First-principles data

When BiGaAl2O6 in C2/c is calculated with r²SCAN (remark: has imaginary modes; without LO-TO splitting), the top zone-centre optical mode is 802 1/cm.

We ran HSE on InAlNb6 in Pm-3 and found that its V/N is 18 Å3/atom.

We ran r²SCAN+rVV10 on Sc2Rb2Sb2S in I4/mmm and found that its imaginary part of the interband dielectric function at 3 eV is 7.2 and its imaginary part of the interband dielectric function at 5 eV is 4.0.

We ran r²SCAN+rVV10 on a film of TiC(100) on BaZnF4(010) and found that its minimum atom–atom distance between film and substrate is 2.29 angstrom and its interfacial dipole shift is 0.91 eV.

When Ca5Ag4Ge in P4/mmm is calculated with r²SCAN, the V/N is 25 Å3/atom.

We ran r²SCAN on NbS (niobium monosulfide) in P-6m2 and found that its calculated band gap is 0.0 eV.

When UPaS4 in I41/amd is calculated with r²SCAN, the Bader volume averaged over Pa sites is 18.9 Å^3, the Bader volume averaged over U sites is 19.8 Å^3 and the Bader volume averaged over S sites is 25.1 Å^3.

When the (101) surface of CuBi2I7 in P1 is calculated with r²SCAN+rVV10, the surface energy is 0.2 J/m^2.

When BiCu5Y12 in Immm is calculated with r²SCAN, the g(EF) is 0.79 per eV per atom.

When I-42d MgGeP2(110) on P21/c Sr2B2O5(001) is calculated with r²SCAN+rVV10, the work per unit area to separate the interface into two free surfaces is 1.17 J/m^2, the minimum atom–atom distance between film and substrate is 1.99 angstrom and the interfacial dipole shift is 3.06 eV.

We ran r²SCAN on Sn2FeCa2 in C2/m and found that its second-order elastic constant C46 is 1.2 GPa.

We ran r²SCAN on the (0001) surface of NiCo2Ta in R-3m (18.5 Å thick) and found that its D(E) averaged from about 0.2 eV below to about 0.2 eV above EF is 0.544 states/eV per atom, its spin polarisation near the Fermi level is -65.15 % and its highest spin magnetic moment among all atomic sites is 1.179 μ_B.

We ran r²SCAN on BaMg2Zn2 in I4/mmm (remark: metallic, and in good metals electrons carry most of the heat) and found that its κe (Wiedemann–Franz, 300 K) is 31 W/m·K, its Pugh's ratio B/G is 2.49, its compressional wave velocity is 3.66 km s⁻¹, its transverse speed of sound is 1.87 km s⁻¹, its vm is 2.10 km s⁻¹, its Debye temperature θD is 211 K and its minimum phonon thermal conductivity is 0.47 W/m·K.

We ran DFT-LDA on NiAs-type aluminum phosphide in P63/mmc (under 2 GPa pressure) and found that its lowest optical phonon frequency at Γ (imaginary shown as negative) is 199.4 1/cm.

When Cu_i in AlF3 (aluminum fluoride) in Cmcm is calculated with r²SCAN with HSE06 band edges, the charge-state transition level (2+/+) referenced to the VBM is 2.19 eV, the charge-state transition level (2+/+) under the CBM is 8.06 eV, the charge-state transition level (+/0) referenced to the VBM is 6.93 eV, the charge-state transition level (+/0) under the CBM is 3.32 eV, the charge-state transition level (0/−) referenced to the VBM is 9.18 eV and the charge-state transition level (0/−) under the CBM is 1.07 eV.

We ran r²SCAN+rVV10 on ilmenite-type manganese metagermanate and found that its highest spin magnetic moment among all atomic sites is 4.505 μ_B. In experiments on it, the ordered moment is 4.6 μB (for Mn, 4.2 K, time-of-flight neutron powder diffraction).

We ran PET-OMAD-S (machine-learned potential) on Ge3Pb6C in R3m and found that its V/N is 31 Å3/atom.

When PdIrSb in P21/m is calculated with r²SCAN, the real part of the dielectric function at 633 nm is 7.4 and the imaginary part of the relative permittivity at 633 nm is 27.

We ran r²SCAN+U+rVV10 on CsNiBr3 in P63/mmc (at 300 K) and found that its force from third-order IFCs as % of that from second-order IFCs at classical thermal displacements is 25, its Γ_4ph as a percentage of Γ_total for heat-carrying phonons is 19 and its coherences' conductivity κC as a percentage of total lattice thermal conductivity is 9.

When CaNiRhO4 in C2/c is calculated with r²SCAN+U, the modulus of rigidity is 46.7 GPa, the E is 125 GPa, the Poisson's ratio (μ) is 0.33, the mass per unit volume is 5.48 g cm⁻³, the inverse volume compressibility is 110 GPa and the Ranganathan–Ostoja-Starzewski anisotropy index is 1.3.

When Pd2MgBa in R-3m is calculated with MACE-MPA-0 (machine-learned potential), the lowest optical phonon frequency at Γ (imaginary shown as negative) is 53.19 1/cm.

We ran PBEsol + spin-orbit coupling on In3Rh2Hf3 in P-62m and found that its highest phonon energy ħω_max is 23 meV.

We ran r²SCAN on Ca2Pd2In in Cmmm and found that its plasma frequency is 5.28 eV, its rms Fermi velocity ⟨v_F²⟩^(1/2) is 7.74 ×10⁵ m/s, its λ × ρ0 is 14.3 ×10⁻¹⁶ Ω m², its lowest free-carrier plasma energy is 4.73 eV, its ħω_p (max) is 6.14 eV and its ρλ product along the best axis is 10.5 ×10⁻¹⁶ Ω m².

When Au2NiTi in Pmmn is calculated with r²SCAN, the modulus of rigidity is 54.3 GPa, the E is 148 GPa, the Poisson's ratio (μ) is 0.36, the mass per unit volume is 13.8 g cm⁻³, the inverse volume compressibility is 175 GPa and the Ranganathan–Ostoja-Starzewski anisotropy index is 0.24.

We ran r²SCAN+U and HSE06 on CrAgF4 in P21/c and found that its strongest IR peak position is 558 1/cm, its highest infrared intensity among the vibrational modes is 567 km/mol, its total integrated IR intensity is 1812 km/mol and its highest polar LO phonon frequency is 672 1/cm.

We ran r²SCAN+rVV10 on a film of SrHfO3(010) on Ba2SnO4(001) and found that its work per unit area to separate the interface into two free surfaces is 2.72 J/m^2, its minimum atom–atom distance between film and substrate is 2.10 angstrom and its interfacial dipole shift is 1.82 eV.

We ran r²SCAN with HSE06 band edges on S_Zn in Zn3P2S8 in P-4n2 (4h position, fractional coordinates 0, 0.5, 0.02, optimal growth conditions for forming this defect) (remark: further charges may be stable) and found that its defect formation energy at mid-gap is 1.08 eV.

When Nb5Ru in P4/mmm (+1.6% uniaxial strain along [100]) is calculated with HSE, the calculated band gap is 0.0 eV.

We ran r²SCAN+rVV10 on AgTeBr4 in Cccm and found that its absorption cross section per unit volume of a small sphere in water from 400 to 700 nm is 42 μm²/μm³ and its absorption cross section per unit volume of a small sphere in water from 700 to 1350 nm is 7.1 μm²/μm³.

When SnSr2F8 in Cm is calculated with r²SCAN, the hole eff. mass (5° from a) is 4.4 m_0 and the effective mass of holes at 5° to the ab-plane normal is 30 m_0.

We ran r²SCAN shifted to the HSE06 gap on Li4MnH6 in Im-3m and found that its optical absorption coefficient for vertical transitions at a wavelength of 589 nm is 0.00 per μm and its ideal PCE at 0.5 μm absorber thickness (direct transitions only) is 1.7 %.

We ran r²SCAN with HSE06's shift on glassy Hf20.8Al8.4Zr4.7La2.5O55.9N7.6 (remark: a learned potential made the glass) and found that its calculated Tauc band gap is 4.22 eV and its refractive index at 633 nm is 2.123.